compound, space group, case, method, remark, result, experiment
oldhamite (calcium monosulfide), -, T/K = 300, r²SCAN, -, cubic forces at classical thermal displacements percent of harmonic 16; four phonon percent of heat carrying phonons scattering 17; tunnelling percent of conductivity 0.00, -
Ba2Sr2P2O, I4/mmm, at 300 K, r²SCAN+rVV10, -, frequency below which heat is carried (50%) 38 cm-1; frequency below which heat is carried (90%) 204 cm-1, -
tetragonal ScPt2Cd, #123, -, r²SCAN, -, elastic constant C13 108.8 GPa; elastic constant C33 250.5 GPa; elastic constant C44 63.64 GPa; Poisson's ratio (Hill average) 0.352, -
orthorhombic InGaS3, #36, "point defect Mg(Ga), in the growth limit that most favours this defect", r²SCAN+rVV10 with HSE06 band edges, further charges may be stable, formation energy with Fermi level at valence band top (charge +3) 0.48 eV; formation energy with Fermi level at valence band top (charge +2) 0.89 eV; formation energy with Fermi level at valence band top (charge +1) 1.20 eV; formation energy with Fermi level at valence band top (charge 0) 1.70 eV; formation energy with Fermi level at valence band top (charge -1) 2.31 eV, -
TaMo2, P-3m1, "neutral Mo vacancy (next to 8 Mo), 36-atom cell", r²SCAN+SOC, -, density of states within about 0.4 eV of the Fermi level 0.625 states/eV per atom, -
ZrVF6, I4/mmm, -, PBEsol, -, volume 16.5 Å³ per atom, ZrVF6 (Fm-3m): volume 16.74 Å³/atom (diffraction)
tetragonal YTi2Pt9, #123, -, r²SCAN, -, interband ε2 (3 eV) 30; interband ε2 (5 eV) 8.2, -
rhombohedral SrHfP2, #160, -, r²SCAN, -, plasma frequency 1.41 eV; rms Fermi velocity 4.07 ×10⁵ m/s; resistivity times mean free path 107 ×10⁻¹⁶ Ω m²; lowest plasma frequency 0.85 eV; highest plasma frequency 1.62 eV; resistivity times mean free path along best axis 84.3 ×10⁻¹⁶ Ω m², -
La2Fe2GeSi, P4mm, -, r²SCAN, -, elastic constant (C11) 123 GPa; elastic constant (C12) 35.5 GPa; elastic constant (C13) 49.8 GPa; elastic constant (C33) 84.6 GPa; elastic constant (C44) 21.5 GPa; elastic constant (C66) 57.8 GPa, -
triclinic FeRu2(CO)6Cl6·8H2O, #2, -, r²SCAN+U+rVV10, -, mean electron mass 17.00 electron masses, -
SrF2(110) on CoAl2O4(110), -, -, r²SCAN+rVV10, -, work of separation 1.08 J/m²; shortest distance across 1.88 Å; interface dipole -1.92 eV, -
trigonal MgGeP, #164, -, r²SCAN, -, permittivity at 633 nm (ε1) 8.8; permittivity at 633 nm (ε2) 2.2, -
orthorhombic LaCoGa2, #63, -, r²SCAN, -, density 7.157 g/cm³; mean distance to the nearest neighbour 2.606 Å; lattice constant a 4.284 Å; lattice constant b 17.38 Å; lattice constant c 4.203 Å; mean distance from the Ga site to its first shell of neighbours 2.439 Å, -
Y5Pd2Pt, I4/mcm, -, r²SCAN, -, computed band gap with spin-orbit coupling 0.00 eV, -
monoclinic lithium rubidium sulphate (RbLiSO4), #14, -, r²SCAN, -, mean Bader basin volume (Rb) 26.3 Å³; mean Bader basin volume (Li) 3.0 Å³; mean Bader basin volume (S) 3.5 Å³; mean Bader basin volume (O) 17.2 Å³, -
monoclinic Ag4Ga3Al, #12, -, r²SCAN, -, interband ε2 (3 eV) 7.3; interband ε2 (5 eV) 3.4, -
Nd4Zr3O12, P-1, -, r²SCAN, 4f levels left out, computed least direct gap 4.67 eV, -
B2 VRu, -, "point defect Sb(Ru), substitution level 1/16", HSE06, -, density of states within about 0.4 eV of the Fermi level 0.698 states/eV per atom, -
cubic MgScIrPb, #216, at the lattice parameters of MgScIrSn, HSE06, -, computed band gap 0.65 eV, -
monoclinic SrPbHgO2Cl2, #8, -, DD-RSH-CAM, -, computed band gap 5.05 eV, -
orthorhombic MgRuIn, #63, -, r²SCAN, -, interband ε2 (0.5 eV) 29; interband ε2 (0.75 eV) 23; interband ε2 (1 eV) 14; interband ε2 (1.25 eV) 14; interband ε2 (1.5 eV) 16; interband ε2 (2 eV) 18, -
monoclinic SrPb2O2Cl2, #12, -, r²SCAN+rVV10, -, electron mass within layers 0.53 m_e; electron density of states mass 0.95 m_e; effective density of conduction states at 300 K 2.3e+19 per cm³; distance to the next conduction band 0.23 eV; hole mass 3.2 m_e; hole mass within layers 7.8 m_e, -
orthorhombic WPd2, #71, -, r²SCAN, -, permittivity at 633 nm (ε1) 4.2; permittivity at 633 nm (ε2) 28, -
monoclinic Sr3P14, #14, "point defect Ge(P), Wyck. 4e, frac. coords [0.38, 0.71, 0.73]", DD-RSH-CAM, -, transition level above valence band (+1/-1) 1.00 eV; transition level below conduction band (+1/-1) 1.75 eV, -
orthorhombic CaYIr2Ge4, #71, -, r²SCAN, -, permittivity at 633 nm (ε1) 2.9; permittivity at 633 nm (ε2) 15, -
monoclinic Y4PdPS2, #10, -, r²SCAN, -, permittivity at 633 nm (ε1) 5.7; permittivity at 633 nm (ε2) 6.0, -
C7H5O2Cl, P-1, -, r²SCAN+rVV10, -, energy above hull 208 meV/atom; cohesive energy 5.18 eV/atom; density 1.67 g/cm³, -
tetragonal Cu2NiSn, #123, -, r²SCAN, -, energy of formation 0.00 eV per atom, "Cu2NiSn (alloy, Fm-3m): formation enthalpy -56.39 kJ/mol (298 K, tin solution drop calorimetry)"
GeO (germanous oxide), Pca2_1, "Ge-site Er, under the most favorable growth conditions for the defect", r²SCAN+rVV10 with HSE06 band edges, further charges may be stable, formation energy with Fermi level at valence band top (charge +1) 1.64 eV; formation energy with Fermi level at valence band top (charge -1) 4.77 eV; formation energy with Fermi level at valence band top (charge -2) 6.79 eV, -
AgAlSe2(101) on NbRuSb(100), -, -, r²SCAN+rVV10, -, work of separation 1.47 J/m²; shortest distance across 2.50 Å; interface dipole 1.16 eV, -
Y3Ni on amorphous HfO2, -, -, r²SCAN, a learned potential made the glass; this method failed a lab check: effective work function on HfO₂, effective work function 3.307 eV, -
monoclinic Sn4SiGe3, #8, +0.5% [001] uniaxial strain, r²SCAN+rVV10, -, volume 28.1 Å³ per atom, -